DFT results

formula	symmetry	case	theory	remark	result	experiment
Zr2Si2TeSe	P4mm	-	HSE06	-	average volume per atom 20 A^3/atom	-
HgAsP	P1	-	r2SCAN	-	CBM effective mass 0.33 mₑ	-
Sc₄GaSbO	Cmcm	-	r2SCAN	-	Sb 5s orbital occupancy per atom 1.5; occupied Sb 5s band centre relative to EF -10.49 eV; Sb 5p orbital occupancy per atom 4.0; occupied Sb 5p band centre relative to EF -3.64 eV; O 2p orbital occupancy per atom 4.9; occupied O 2p band centre relative to EF -6.86 eV	-
Cr₂IrC	R3m	-	r2SCAN	-	avg. Bader charge (Cr) 1.11 e; avg. Bader charge (Ir) -0.74 e; avg. Bader charge (C) -1.48 e	-
Bi3SbSe3	P21/m	-	r²SCAN+rVV10	-	stiffness matrix element C44 10.1 GPa; stiffness matrix element C55 5.7 GPa; stiffness matrix element C66 31.9 GPa; stiffness matrix element C15 6.0 GPa; stiffness matrix element C25 2.0 GPa; stiffness matrix element C35 4.1 GPa	-
TbAgAs₂	Pnma	-	r2SCAN	-	resistivity–mean free path product along the worst axis 543 ×10⁻¹⁶ Ω m²	-
SnS2	I4/mcm	-	r²SCAN+SOC	-	average volume per atom 23 A^3/atom	-
SrAuF₆	C2/m	-	r2SCAN	-	Au-projected spin moment magnitude from a calculation with spin-orbit coupling 0.40 μ_B	-
Ca₃VN₃	Cmcm	-	MACE-MPA-0 (machine-learned potential)	-	average volume per atom 16 A^3/atom	volume = 16.04 Å³/atom (diffraction)
TaNb₃Mn₈Sn₄	Pm-3m	(110) surface plane	PBEsol	-	surface formation energy 1.9 J/m²	-
LaFe3(BO3)4	R32	at 300 K	r²SCAN+U	-	wavenumber below which modes carry 50% of the heat in a polycrystal with 100 nm grains 92 1/cm; wavenumber below which modes carry 90% of the heat in a polycrystal with 100 nm grains 227 1/cm	-
Mg₄In₁₅Sn	P4/mmm	-	r2SCAN	-	interband part of Im ε(ω) at a photon energy of 3 eV 4.4; interband part of Im ε(ω) at a photon energy of 5 eV 0.92	-
BaAu₂GeS₄	I222	at 600 K	r²SCAN+rVV10	-	median free path ℓ of the phonons that carry heat 6.5 nm; κ-weighted median phonon speed 1.3 km s⁻¹; median phonon lifetime (heat-carrying modes) 5.0 ps	-
ordered Mg₀.₇₅Hg₀.₂₅O	Cmmm	-	r²SCAN + SOC	The undoped crystal's own electrons and holes change the coefficient by 10 μV/K or more up to 10¹⁸ per cm³ at 900 K, and the second set's often at heavier doping and lower temperature too. Those values hang on the gap, and on giving electrons and holes the same relaxation time. r2SCAN usually makes a gap too narrow. HSE06 gives these bands a gap of 2.09 eV	Seebeck coefficient at zero doping and 900 K with 1/τ(E) ∝ DOS(E) -658 uV/K	-
CsGd2F7	Cmmm	-	r2SCAN	-	Gd quadrupolar coupling constant CQ (absolute value) 208 MHz; highest-frequency Gd NQR line 107 MHz	-
barium tetragermanate	P321	Al_Ge defect, site 1a at 0 0 0	r²SCAN with HSE06 band edges	-	(0/1−) acceptor level above the valence band 1.71 eV; (0/1−) acceptor level below the conduction band 3.49 eV	-
L21 TiCu₂Al	-	Fe_Ti defect, 1 in 8	PET-OMat-S (machine-learned potential)	-	energy of substitution 1.3 eV	-
Mo9Se11	P63/m	at 300 K	r2SCAN	metallic, and in good metals electrons carry most of the heat; the lattice part leaves out scattering by electrons, so may be too high	κL,a 1.4 W/(m K); lattice thermal conductivity κl in the b direction 1.4 W/(m K); LTC along the c-axis 3.3 W/(m K)	-
CsNa₃TiO₄	P-1	-	r2SCAN	-	r2SCAN band gap without spin-orbit coupling 4.22 eV	-
La₂MgAu₄Sn₃	P-4m2	-	r2SCAN	-	resistivity–mean free path product along the worst axis 27.6 ×10⁻¹⁶ Ω m²	-
cesium dodecahydro-closo-dodecaborate	Fm-3	(331) surface plane, H-terminated, with a half layer of H, BH (out of B₂H), H (out of BH), B (out of BH), B (out of B₂H), B, CsH, a half layer of H, B, B, H and B beneath	r2SCAN	-	occupied surface-state level above the bulk VBM 0.46 eV; isotropic part of the surface stress tensor (positive for tension) 0.1 N/m	-
Ti₆Mn₅Ru	Immm	-	r2SCAN	-	mean Ti Bader volume 10.3 Å^3; mean Mn Bader volume 16.8 Å^3; mean Ru Bader volume 21.6 Å^3	-
NaCd2InS4	I-42m	-	LDA	-	directionally averaged hole effective mass (harmonic mean) 0.393 mₑ	-
ZrOSe	P4/nmm	-	PBEsol	-	average volume per atom 15 A^3/atom	-